Computed values

Compound  Symmetry  System  Functional  V/N [A^3/atom]  measured
SnCuO2  No. 12  -1.5% biaxial strain in the (010) plane  rVV10  17.1  -
CuSrBr4  No. 140  -  HSE06  30.1  -
ordered AgSn0.5Ge0.5SiP3  No. 1  P1 order with 50% unlike pairs  PET-MAD-S 1.6 (machine-learned potential)  21.0  -
bixbyite Lu2O3  -  -  r2SCAN  13.9  volume = 14.04 Å³/atom (diffraction)
SbSBr  No. 12  -  r2SCAN+D3(BJ)  27.2  SbSBr (Pnma): volume = 26.01 Å³/atom (diffraction)
AlZn3V3  No. 176  -  r2SCAN  14.1  -
Y4As3Se  No. 221  -  r2SCAN  24.4  -
RuMnCsO6  No. 162  -  PET-OMat-S (machine-learned potential)  17.2  -
ordered In0.6Ga0.2Al0.2N  No. 160  -  PBEsol  13.6  -
NaCl-type CaTe  -  -  LAK  33.6  volume = 31.93 Å³/atom (diffraction)
Li2HgP4O12  P21/c  -  r2SCAN  11.9  volume = 11.84 Å³/atom (diffraction)
GaMnCrTa  No. 216  -  r2SCAN  13.7  -